formula  space group  case  functional  remark  result  expt.
half-Heusler TmNiBi(111) slab  -  Tm-terminated, with Ni beneath, from the bulk band edges  HSE  4f levels left out  conduction band minimum below the vacuum level 2.97 eV  -
ScHf3N  Pmn2_1  -  r²SCAN  -  real dielectric function ε1(633 nm) 0.80; imaginary relative permittivity (2nk) at 633 nm 17  -
BeCdSn2As4  I-4  Sn_Cd  r²SCAN+rVV10 with HSE06 band edges  further charges may be stable  double donor level (+1/+2) above Ev 0.81 eV; double donor level (+1/+2) below Ec 0.02 eV; donor level (0/+1) above Ev 0.83 eV; donor ionization energy (0/+1) 0.01 eV  -
BaCaCoO4  P21/m  -  HSE  -  max abs(m) in Co atomic spheres 3.02 μB; max abs(m) in O atomic spheres 0.44 μB  -
RbCdAs  P4/nmm  -  GGA-PBEsol  -  lowest zone-center optical phonon frequency (negative if imaginary) 54.30 cm⁻¹; κl,avg (300 K) 2.005 W/(m·K); κph(300 K) perpendicular to the c axis 2.593 W/(m·K); lattice thermal conductivity κL along c at room temperature 0.828 W/(m·K); direction-averaged lattice contribution to the thermal conductivity at room temperature with every element isotopically pure 2.012 W/(m·K)  -
Ag5PO4  P-1  -  r²SCAN+rVV10  -  mass density 7.38 g cm⁻³; formation energy ΔEcp relative to the most competing phases 35 meV atom⁻¹; E_coh 4.05 eV per atom; Fermi-level density of states 0.08 per eV per atom  -
TiFeAs  P-62m  -  MS1  doubtful: a missing or small moment may come from starting with too little spin, or none  E_f -0.67 eV per atom  -
YTaPt2Sn2  Pmn21  -  r²SCAN  -  elastic constant C44 66.0 GPa; elastic constant C55 70.7 GPa; elastic constant C66 55.2 GPa  -
MnCo2Al4  R-3m  -  LDA+SOC  -  computed electronic band gap 0.00 eV  -
Fe6BSi2  P-62m  -1.5% biaxial strain in the (0001) plane  PET-OMat-S (machine-learned potential)  -  strain energy 4.552 meV atom⁻¹; mean in-plane normal stress in the tension-positive convention -4.336 GPa  -
LiScW2O8  C2/c  -  r²SCAN  -  ΔE_hull 0.0 meV atom⁻¹; E_coh 6.40 eV per atom; mass density 6.69 g cm⁻³; formation energy per atom including spin-orbit coupling -2.705 eV per atom  -
uranium diantimonide  P4/nmm  -  PET-OMat-S (machine-learned potential)  -  average volume per atom 27.0 Å3/atom  volume = 26.59 Å³/atom (diffraction)
La2HfFe9  R-3m  -  r²SCAN  -  local magnetic moment on La -0.37 μB; local magnetic moment on Hf -0.59 μB  -
Cr2IrB2  Cmcm  -  r²SCAN  -  Cr 3d electron count per atom (filled states) 5.1; centre of gravity of the occupied Cr 3d states with respect to the Fermi energy -2.64 eV; Ir 5d electron count per atom (filled states) 7.8; centre of gravity of the occupied Ir 5d states with respect to the Fermi energy -4.23 eV; B 2p electron count per atom (filled states) 2.6; centre of gravity of the occupied B 2p states with respect to the Fermi energy -5.37 eV  -
SrRhCu  Imma  -  r²SCAN  -  real dielectric function ε1(633 nm) -3.0; imaginary relative permittivity (2nk) at 633 nm 19  -
Ag2Br2F  Pnma  -  r²SCAN  -  absorption cross section per particle volume (C_abs/V) for a small sphere immersed in water, 400 to 700 nm 15 μm²/μm³; absorption cross section per particle volume (C_abs/V) for a small sphere immersed in water, 700 to 1350 nm 25 μm²/μm³  -
lithium hexahydridoplatinate(IV)  Fm-3m  +3.6% biaxial strain in the (001) plane  GGA-PBEsol  -  static εr 12.6  -
MoInO4  P-3m1  -  r²SCAN  -  direction-averaged hole mass mh (harmonic mean) 2.463 m_0  -
Ta2MoN3(11-20) slab  P-6m2  8.7 Å film  SCAN+rVV10  -  workfunction 4.66 eV  -
InAl4SbAs4  Imm2  -  GGA-PBEsol  -  direction-averaged hole mass mh (harmonic mean) 0.186 m_0; GH 34.02 GPa; E_VRH 86.77 GPa; νH 0.276; hardness (Vickers, empirical estimate) 5.136 GPa  -
Zn2AlCr3Se8  R-3m  -  r²SCAN  -  rms thermal displacement of Zn atoms parallel to c at 298 K 0.097 angstrom; u_rms,⊥c(Zn, 298 K) 0.096 angstrom; rms thermal displacement of Al atoms parallel to c at 298 K 0.086 angstrom; u_rms,⊥c(Al, 298 K) 0.096 angstrom; rms thermal displacement of Cr atoms parallel to c at 298 K 0.079 angstrom; u_rms,⊥c(Cr, 298 K) 0.079 angstrom  -
ZnInRhO4  Imma  -  r²SCAN  -  band gap pressure coefficient 11.2 meV/GPa; computed slope of Eg versus the natural logarithm of volume -1.94 eV; computed volume deformation potential of the minimum direct band gap -1.94 eV; bulk modulus under hydrostatic loading 173 GPa  -
Co5RuGa6  Cmmm  -  r²SCAN  -  resistivity–mean free path product along the worst axis 27.0 ×10⁻¹⁶ Ω m²  -
Ir2AuZn3  Cmmm  -  GGA-PBEsol  -  θD^el 308.9 K  -